DFT results

[HSE06] Sr3CuPtO6 (C2/c): net spin moment = 0.09 Bohr magnetons per atom
[HSE06] DyAgSe2 (R-3m, #166): net spin moment = 1.25 Bohr magnetons per atom
[r2SCAN+U] MnFeBO4 (Pnma): net spin moment = 0.00 Bohr magnetons per atom
[r2SCAN+rVV10] ordered K1.5Li0.5UTe3 (C2/m, #12): net spin moment = 0.33 Bohr magnetons per atom
[PBEsol] FeIr2Rh (Pmm2), (110) surface, 4.3 Å film (remark: not the ground state): net spin moment = 0.70 Bohr magnetons per atom
[r2SCAN] Ti19N20 (Pmmm, #47): net spin moment = 0.00 Bohr magnetons per atom
[r2SCANh] cubic perovskite PbZrO3: net spin moment = 0.00 Bohr magnetons per atom
[PBEsol] Co4InNi (P-6m2, #187): net spin moment = 1.18 Bohr magnetons per atom
[HSE06] double perovskite Ba2FeMoO6 (Fm-3m) (remark: doubtful): net spin moment = 0.40 Bohr magnetons per atom [lab value: saturation moment per atom 0.372 μB (polycrystal, 10 K, SQUID magnetometry)]
[r2SCAN] Fe2Ge, (10-10) film, approx. thickness 11 Å, Ni instead of the outermost Fe: net spin moment = 1.35 Bohr magnetons per atom
[r2SCAN+rVV10] Ag2Sn2Ge3P6 (I-42m, #121): net spin moment = 0.00 Bohr magnetons per atom
[r2SCAN+D4] LaZn3As3 (Pnma): net spin moment = 0.00 Bohr magnetons per atom
[r2SCAN] CrMnIr2 (P4/mmm, #123): net spin moment = 0.11 Bohr magnetons per atom
[r2SCAN] ZrCoGa (P-62m, #189): net spin moment = 0.00 Bohr magnetons per atom
[r2SCAN] AmP2O7 (Pca2_1, #29): net spin moment = 0.50 Bohr magnetons per atom
[HSE06] LiFeMoO4Cl (P2_1/m, #11): net spin moment = 0.00 Bohr magnetons per atom